## Cl4 Gd2 S1 (C2/c)
an estimate of Ce³⁺'s light (PBEsol ΔSCF and a learned potential's force constants, scaled to measurement) results
estimated Eem (Ce³⁺, 5d→4f): 3.36 eV